First-principles data

Task: estimate the r2SCAN+rVV10 result for tetragonal SrLa₂S₂F₄ (I4/mmm, No. 139).
Answer: electron effective mass 0.56 electron masses

Task: estimate the r2SCAN+SOC result for SrCaI2Br2 (C2/m).
Answer: valence spin splitting 0.00 meV, valence spin splitting coefficient α 0.00 eV Å, conduction spin splitting 0.00 meV and conduction spin splitting coefficient α 0.00 eV Å

Task: estimate the r²SCAN result for tetragonal KLi₂AsO₄ (I-42m, No. 121).
Answer: electron density of states mass 0.55 m_e, effective density of conduction states at 300 K 1e+19 per cm³, distance to the next conduction band 3.37 eV, hole mass 5.0 m_e, hole density of states mass 13 m_e and effective density of valence states at 300 K 1.2e+21 per cm³

Q: What does WC give for tetragonal TlHCl (I4/mmm, No. 139)?
A: The lowest optical phonon at the zone centre (negative if imaginary) is 25.75 cm⁻¹.

Q: What does PBEsol give for monoclinic LaScTa₂O₈ (C2, No. 5)?
A: The lowest optical phonon at the zone centre (negative if imaginary) is 81.93 cm⁻¹, the mean electronic relative permittivity is 5.118 and the long-wavelength refractive index (mean over directions) is 2.262.

Task: estimate the r2SCAN+rVV10 result for cubic neodymium bismuthide (Fm-3m, No. 225).
Answer: permittivity at 633 nm (ε1) 9.0 and permittivity at 633 nm (ε2) 12

Task: estimate the HSE06+D3 result for a sheet of Ga2SeS (Pmn21) (2 layers).
Answer: cleavage energy 0.20 J/m²

Q: What does r2SCAN+U give for Na2CeNpCl8 (P-1)?
A: The magnetisation is 0.16 T.

Task: estimate the r2SCAN+SOC result for hole carriers in monoclinic AgSc(SO₄)₂ (C2/m, No. 12) (remark: The holes are so heavy that they may hop rather than move in bands, which the calculation assumes).
Answer: Seebeck coefficient at 300 K (doping 1e+18 per cm³) 754 μV/K, Seebeck coefficient at 300 K (doping 1e+19 per cm³) 555 μV/K, Seebeck coefficient at 300 K (doping 1e+20 per cm³) 357 μV/K and Seebeck coefficient at 300 K (doping 1e+21 per cm³) 158 μV/K

Q: What does PET-OMat-S (machine-learned potential) give for ZrTiCu (I4mm)?
A: The formation energy is -0.11 eV per atom.

Task: estimate the r2SCAN+U+rVV10 result for orthorhombic (NH₄)₂CrF₅ (Pnma, No. 62).
Answer: energy above hull 0.0 meV/atom and density 2.41 g/cm³

Q: What does r²SCAN give for tetragonal La₅Y₃ (P4/mmm, No. 123)?
A: The formation energy is 0.01 eV per atom.

Task: estimate the r2SCAN+rVV10 result for orthorhombic CsCuZrSeS₂ (Cmcm, No. 63).
Answer: electron effective mass 0.87 electron masses

Experimentally, As (black arsenic, Cmce) has a band gap of 0.3 eV (direct, bulk).
Task: estimate the r2SCAN0 result for gray arsenic (R-3m, No. 166) (remark: it relaxed far from the starting structure).
Answer: computed least direct gap 2.72 eV

Q: What does r2SCAN+U give for orthorhombic RaMn₃(PO₄)₃ (Imma, No. 74)?
A: The mean Bader basin volume (Ra) is 27.9 Å³, the mean Bader basin volume (Mn) is 9.5 Å³, the mean Bader basin volume (P) is 2.8 Å³ and the mean Bader basin volume (O) is 15.0 Å³.

Task: estimate the HSE06+SOC result for hole carriers in covellite copper(II) sulfide.
Answer: Seebeck coefficient at 900 K (doping 1e+18 per cm³) 15 μV/K, Seebeck coefficient at 900 K (doping 1e+19 per cm³) 15 μV/K, Seebeck coefficient at 900 K (doping 1e+20 per cm³) 15 μV/K and Seebeck coefficient at 900 K (doping 1e+21 per cm³) 12 μV/K

Q: What does HSE06 give for F on O's site next to La on Hf's site in monoclinic HfO2 (P21/c)?
A: The metastable transition level above valence band (0/-1) is 5.63 eV, the metastable transition level below conduction band (0/-1) is 0.06 eV, the metastable transition level above valence band (-1/-2) is 5.51 eV and the metastable transition level below conduction band (-1/-2) is 0.18 eV.

Task: estimate the r2SCAN+rVV10 result for monoclinic NaTl₂ScCl₆ (P2₁/c, No. 14).
Answer: energy above hull 0.0 meV/atom, cohesive energy 3.75 eV/atom, density 4.35 g/cm³ and formation energy with spin-orbit coupling -1.922 eV/atom

Task: estimate the r²SCAN result for rhombohedral Sr₄N₂IF (R-3m, No. 166).
Answer: energy above hull 17 meV/atom, cohesive energy 4.03 eV/atom, density 4.78 g/cm³ and formation energy with spin-orbit coupling -1.667 eV/atom

Task: estimate the r2SCAN+rVV10 result for hexagonal Hg₃AsS₄Cl (P6₃mc, No. 186) (T/K = 300).
Answer: lattice thermal conductivity within one 100 nm grain (a) 0.57 W/(m K), lattice thermal conductivity within one 100 nm grain (b) 0.57 W/(m K) and lattice thermal conductivity within one 100 nm grain (c) 0.33 W/(m K)

Q: What does r²SCAN give for orthorhombic Mn₁₁Ge₈ (Pnma, No. 62)?
A: The elastic constant (C11) is 182 GPa, the elastic constant (C12) is 19.4 GPa, the elastic constant (C13) is 48.4 GPa, the elastic constant (C22) is 189 GPa, the elastic constant (C23) is 15.2 GPa and the elastic constant (C33) is 187 GPa.

Q: What does r²SCAN give for the point defect Lu_W in orthorhombic WAlO₄ (Cmmm, No. 65) (12.5% Lu-doped)?
A: The lattice constant a is 6.373 Å, the lattice constant b is 6.580 Å, the lattice constant c is 2.892 Å, the mean distance from the doped site to its 6 nearest neighbours is 2.140 Å and the change in volume per atom is 2.049 %.

Task: estimate the PBEsol ΔSCF, scaled to measurement result for monoclinic ordered GdI₀.₅Cl₂.₅ (Pm, No. 6).
Answer: estimated energy of Ce³⁺'s lowest 4f-5d absorption 3.36 eV

Task: estimate the r2SCAN+rVV10 result for orthorhombic chlorine (Cmce, No. 64).
Answer: elastic constant (C11) 19.4 GPa, elastic constant (C12) 7.1 GPa, elastic constant (C13) 1.2 GPa, elastic constant (C22) 16.2 GPa, elastic constant (C23) 15.8 GPa and elastic constant (C33) 30.4 GPa

Q: What does r2SCAN+SOC give for electrons in HfCuGe (I4/mmm) (remark: The undoped crystal's own electrons and holes change the coefficient by 10 μV/K or more up to 10²¹ per cm³ at 300 K, up to 10²¹ at 600 K and up to 10²¹ at 900 K, and the second set's often at heavier doping and lower temperature too. Those values, of which some even have their sign reversed, hang on the overlap, and on giving electrons and holes the same relaxation time. HSE06 gives these bands no gap)?
A: The Seebeck coefficient at 600 K (doping 1e+18 per cm³) is 0 μV/K, the Seebeck coefficient at 600 K (doping 1e+19 per cm³) is 0 μV/K, the Seebeck coefficient at 600 K (doping 1e+20 per cm³) is 0 μV/K and the Seebeck coefficient at 600 K (doping 1e+21 per cm³) is 0 μV/K.

Task: estimate the HSE06 result for Hf2CSe (P63/mmc) (+2.4% biaxial strain in the (0001) plane, other dimensions held).
Answer: density of states within about 0.2 eV of the Fermi level 0.137 states/eV per atom

Task: estimate the HSE03 result for a (010) slab of orthorhombic ordered Pt₃Ge₁.₅Si₀.₅ (Amm2, No. 38) (5.2 Å slab) (remark: doubtful: it includes the strain energy of another functional's geometry).
Answer: surface energy 1.24 J/m²

Q: What does r2SCAN+rVV10 give for monoclinic Mo₃TaSe₆Te₂ (P2/m, No. 10)?
A: The density is 7.416 g/cm³, the mean distance to the nearest neighbour is 2.584 Å, the lattice constant a is 5.899 Å, the lattice constant b is 3.410 Å, the lattice constant c is 13.34 Å and the β of the conventional cell is 90.21 °.

Q: What does r2SCAN+U+rVV10 give for rhombohedral AgVI₃ (R-3, No. 148)?
A: The volume is 32.0 Å³ per atom.

Q: What does r2SCAN+rVV10 shifted to the HSE06 gap give for triclinic C₂₅H₂₅BrO₅ (P1, No. 1)?
A: The onset of direct absorption at 1 per μm is 4.19 eV, the computed onset above band gap is 0.01 eV, the onset of direct absorption at 10 per μm is 4.54 eV, the direct absorption at 589 nm is 0.00 per μm and the efficiency of an ideal solar cell 0.5 μm thick by direct absorption is 0.0 %.

Task: estimate the PET-MAD-S 1.6+D3(BJ) (machine-learned potential) result for P2Te3 (C2/m).
Answer: formation energy 0.12 eV per atom

Task: estimate the HSE06 result for trigonal InCrSnF₆ (P3m1, No. 156).
Answer: sizes of the largest moments within atomic spheres (Cr) 2.41 μB